DFT results

When Al0.75Ga0.25N (alloy, wurtzite, P63mc) is measured, the band gap is 5.25 eV (film, 300 K, deep-UV photoluminescence).
Q: What does AM05 give for GaAl₃N₄ (space group I4̄2m) (biaxially strained by -4.5% in the (100) plane)?
A: The computed band-gap energy is 2.99 eV.

Q: What does r2SCAN+rVV10 give for ThI2Cl2 (space group C2/m)?
A: The calculated density is 4.89 g/cm^3, the E_hull (compound itself excluded from the hull) is 25 meV per atom and the cohesive energy E_c is 4.35 eV per atom.

Task: estimate the r2SCAN+rVV10 result for CsPt₂Hg₂ (space group I4/mmm).
Answer: calculated density 12.33 g/cm^3, cohesive energy E_c 2.94 eV per atom and electronic density of states at the Fermi level N(E_F) 0.42 per eV per atom

Task: estimate the DFT (LDA) result for Al2PAs (space group R3m).
Answer: m_h* (harmonic average over directions) 0.305 m0

Q: What does LAK give for B₂PSb (space group R3m) (biaxially strained by +3% in the (0001) plane)?
A: The computed band-gap energy is 1.01 eV.

Q: What does a fit to the RPA's screening (on r2SCAN's bands) give for Tl2Hg3SeS3 (space group Cc)?
A: The inverse screening length μ is 1.22 Å⁻¹.

Task: estimate the DFT (r2SCAN) result for ScFe₂Si₂ (space group I4/mmm).
Answer: bulk modulus B 133 GPa

Q: What does DFT (LDA) give for matlockite-type CaFCl (biaxially strained by +3% in the (001) plane) (remark: doubtful)?
A: The m_h* (harmonic average over directions) is 1.524 m0.